Simulation summary

When Zn3Rb2GeAs4 [C222] is calculated with r²SCAN+rVV10, the D_calc is 5.06 g/cm^3, the formation energy ΔEcp relative to the most competing phases is 14 meV/atom, the cohesive energy (E_coh) is 2.71 eV atom⁻¹ and the total density of states (TDOS) at EF is 0.06 per eV per atom.

We ran r²SCAN+rVV10 on ZrAsS [P4/nmm] and found that its D_calc is 6.03 g/cm^3, its cohesive energy (E_coh) is 5.36 eV atom⁻¹ and its total density of states (TDOS) at EF is 0.40 per eV per atom.

When AlIrRhTi [P4mm] (on the lattice of TiRhCoAl) is calculated with DFT-LDA, the N(E) within ~0.2 eV of EF is 0.788 states/eV per atom and the Fermi-surface average of vF is 3.052 10⁵ m/s.

When Bi2CoLa6 [P21/c] is calculated with r2SCAN meta-GGA, the maximum on-site magnetic moment is 0.13 μ_B and the magnetization is 0.04 T.

We ran PBE+D3(BJ) on a 2D sheet of antimony oxysulfide [P4/nmm] (2 layers) and found that its cleavage energy Ecl is 0.65 J m-2.

We ran r²SCAN+rVV10 on Rb2HgTe2 [Ibam] and found that its volume per atom is 41.0 Å³/atom.

When magnesium germanium nitride [R3m] (+0.75% biaxial strain in the (0001) plane) is calculated with r²SCAN+rVV10, the theoretical Eg^dir is 0.512 eV. When MgGeN2 (Pna21) is measured, the band gap is 4.28 eV (film, optical transmittance).

We ran r2SCAN meta-GGA on ZnMg7 [P-6m2] and found that its volume per atom is 21.0 Å³/atom.